Al(111) [Fm3̄m]/Si₃N₄(0001) [P6₃/m] junction by r²SCAN+rVV10 -> shortest film–substrate distance 1.90 Å, interface dipole barrier -0.619 eV
Na₂PPd (Cmcm) by r2SCAN meta-GGA -> unscreened Drude plasma energy 2.68 eV, minimum unscreened plasma energy over polarizations 1.19 eV, lowest plasmon frequency 1.33 eV, photon-energy span of the clear window above the plasmon 0.00 eV, solar absorptance of an opaque sample 67 %, visible transmittance T_vis at a film thickness of 10 nm 65 %
BrCuSe₃ (Pmna) by B3LYP -> C33 31.0 GPa, C44 10.0 GPa, C66 3.4 GPa
Hf₂Rh₃Sc₂ (R3̄m) by r2SCAN meta-GGA -> calculated band gap in the presence of spin-orbit coupling 0.00 eV
FeMg₂MoO₆ (P1) by r²SCAN+U -> V/N 11 Å³/atom
CoCuO₄V (Cmcm) by r2SCAN meta-GGA -> maximum site-projected spin moment 2.660 μ_B
Lu2RuB6 (Pbam) by r2SCAN meta-GGA -> formation energy from the elements -0.8 eV/atom
B5N3PAs (Imm2), at 2 GPa by DFT (PBEsol) -> minimum optical phonon frequency ω_min at the Γ point (imaginary modes negative) 155.2 1/cm, average lattice thermal conductivity at 300 K 95.38 W/m·K, average κL at 300 K (isotopically pure) 100.5 W/m·K
6H-perovskite Ba₃MgO₉Sb₂, potassium dopant on a barium site (KBa), Wyckoff position 4f (1/3, 2/3, 0.09) by r²SCAN with HSE06 band edges (remark: further charges may be stable) -> emission FWHM at 300 K for electron capture in charge state 0 0.65 eV
Zn3BeO4 (I-42m), Au on Zn's site by r²SCAN, against HSE06's band edges -> defect donor level below the conduction band edge 2.27 eV, EA − EV 2.06 eV, trap depth of the deepest defect level, relative to the nearest band edge 1.33 eV
Ti2Nb5Mo4 (C2/m) by r2SCAN meta-GGA -> volume-normalised absorption cross-section of a small spherical particle in water over 400–700 nm 12 μm²/μm³, volume-normalised absorption cross-section of a small spherical particle in water over 700–1350 nm 3.8 μm²/μm³
Rb4KH5 (R-3m) by PET-OMat-S (machine-learned potential) -> VRH shear modulus G 8.83 GPa, Young's modulus E in the Hill approximation 20.97 GPa, C11 22.72 GPa, C12 5.27 GPa, C13 5.55 GPa, C33 22.19 GPa
Ba3Al2Se6 (C2/c) by r²SCAN+rVV10 -> electric field gradient (EFG) Vzz at aluminum nuclei 1.52 ×10²¹ V/m², electric field gradient asymmetry η at the aluminum nucleus 0.95, magnitude of the Al quadrupole coupling constant 5.40 MHz, highest nuclear quadrupole resonance frequency of aluminum 1.44 MHz
Ba₃O₆Sc₂ (I4/mmm) by r2SCAN meta-GGA -> static relative permittivity 18
Cs2PdF6 (P-3m1), at 10 GPa by DFT-LDA -> V/N 14 Å³/atom; vs experimental value: Cs2PdF6 (Fm-3m) at ambient pressure: volume = 20.25 Å³/atom (diffraction)
Ca₂Ni₄Sn₃Zn (P4̄m2) by r2SCAN meta-GGA -> average net Bader charge per Ca atom 1.42 e, average net Bader charge per Ni atom -0.58 e, average net Bader charge per Zn atom 0.01 e, average net Bader charge per Sn atom -0.18 e
RuPd2Pt8 (C2/m) by r2SCAN meta-GGA -> DOS(EF) 1.24 per eV per atom
La3Pt2Ge3 (Cmcm) by r2SCAN meta-GGA -> volume-normalised absorption cross-section of a small spherical particle in water over 400–700 nm 15 μm²/μm³, volume-normalised absorption cross-section of a small spherical particle in water over 700–1350 nm 6.3 μm²/μm³
LaCoAl4 (Cmcm) by r2SCAN meta-GGA -> La 5d orbital occupancy per atom 2.6, occupied La 5d band center relative to the Fermi level -2.31 eV, La 4f orbital occupancy per atom 0.2, occupied La 4f band center relative to the Fermi level -1.47 eV, Co 3d orbital occupancy per atom 8.1, occupied Co 3d band center relative to the Fermi level -1.52 eV
hexagonal palladium silicide by r2SCAN meta-GGA -> E_coh 4.97 eV/atom
α-lithium oxide, sodium dopant on a lithium site (NaLi) by r²SCAN with HSE06 band edges -> emission FWHM at 300 K for electron capture in charge state +1 0.69 eV
FrAlO2 (Fd-3m) by r2SCAN meta-GGA -> formation energy from the elements -2.7 eV/atom
Ba4Tb2Cd3S10 (Cmc21) by r²SCAN+rVV10 -> average Bader volume per Ba atom 26.1 Å³, average Bader volume per Tb atom 16.3 Å³, average Bader volume per Cd atom 19.1 Å³, average Bader volume per S atom 30.1 Å³
Ga₂O₅Zr (Pbam) by r2SCAN meta-GGA -> crystal density 6.18 g/cm3, formation energy with respect to competing phases 122 meV per atom, cohesive energy of the solid 5.78 eV/atom